Calculated properties

## Pt2SnSe6 [C2/m]
r²SCAN+rVV10 results
C_V at 50 K: 63.9 J/(mol K)
C_V at 100 K: 145.8 J/(mol K)
C_V at 200 K: 198.9 J/(mol K)
C_V at 298 K: 212.4 J/(mol K)
C_V at 600 K: 221.4 J/(mol K)
C_V at 1000 K: 223.2 J/(mol K)

## monoclinic Zr5TiRh6 [C2/m]
DFT (r2SCAN) results
energy above hull (E_hull): 0.0 meV per atom
E_coh: 6.36 eV/atom
electronic DOS g(E_F): 0.42 per eV per atom
unenhanced Sommerfeld coefficient γ: 11.9 mJ/(mol K²)
theoretical density: 8.86 g/cm3

## tetragonal MgTiZn2 [P4/mmm]
DFT (r2SCAN) results
energy above hull (E_hull): 47 meV per atom
E_coh: 2.51 eV/atom
electronic DOS g(E_F): 0.34 per eV per atom
unenhanced Sommerfeld coefficient γ: 3.24 mJ/(mol K²)
theoretical density: 5.22 g/cm3

## tetragonal LaFeGe3 [I4mm], biaxially strained by -2.25% in the (001) plane
PBEsol+DMFT results
Sommerfeld coefficient: 6.250 mJ/(mol K²)

## orthorhombic La3PtGe2 [Pnma]
DFT (r2SCAN) results
energy above hull (E_hull): 27 meV per atom
E_coh: 5.26 eV/atom
electronic DOS g(E_F): 0.35 per eV per atom
unenhanced Sommerfeld coefficient γ: 4.98 mJ/(mol K²)
theoretical density: 7.62 g/cm3
DFT+SOC formation energy: -1.050 eV/atom

## tetragonal BaIr2BP [I4mm]
DFT (r2SCAN) results
energy above hull (E_hull): 0.0 meV per atom
E_coh: 5.98 eV/atom
electronic DOS g(E_F): 0.23 per eV per atom
unenhanced Sommerfeld coefficient γ: 2.75 mJ/(mol K²)
theoretical density: 9.99 g/cm3
DFT+SOC formation energy: -0.792 eV/atom

## tetragonal Ti2RuFe2IrGa2 [P-4m2]
PBEsol+DMFT results
Sommerfeld coefficient: 22.632 mJ/(mol K²)

## B20-type manganese monogermanide (MnGe), at 10 gigapascals
PBEsol+DMFT results
Sommerfeld coefficient: 18.730 mJ/(mol K²)
lab value: MnGe (P213) at ambient pressure: Sommerfeld coefficient 16 mJ/(mol K²)

## monoclinic YSc2In3Te6 [C2/m]
r²SCAN+rVV10 results
energy above hull (E_hull): 25 meV per atom
E_coh: 4.01 eV/atom
electronic DOS g(E_F): 0.09 per eV per atom
unenhanced Sommerfeld coefficient γ: 2.4 mJ/(mol K²)
theoretical density: 5.73 g/cm3
DFT+SOC formation energy: -1.026 eV/atom

## tetragonal TiGeAs [I4mm]
PBEsol+DMFT results
Sommerfeld coefficient: 2.784 mJ/(mol K²)

## tetragonal Ba8Zr3Sb4O24 [I4/mmm]
DFT (r2SCAN) results
C_V at 50 K: 164 J/(mol K)
C_V at 100 K: 390 J/(mol K)
C_V at 200 K: 659 J/(mol K)
C_V at 298 K: 788 J/(mol K)
C_V at 600 K: 916 J/(mol K)
C_V at 1000 K: 952 J/(mol K)

## Pd12PtSb3 [P4/mmm]
DFT (r2SCAN) results
energy above hull (E_hull): 34 meV per atom
E_coh: 4.21 eV/atom
electronic DOS g(E_F): 0.30 per eV per atom
unenhanced Sommerfeld coefficient γ: 11.4 mJ/(mol K²)
theoretical density: 11.97 g/cm3
DFT+SOC formation energy: -0.296 eV/atom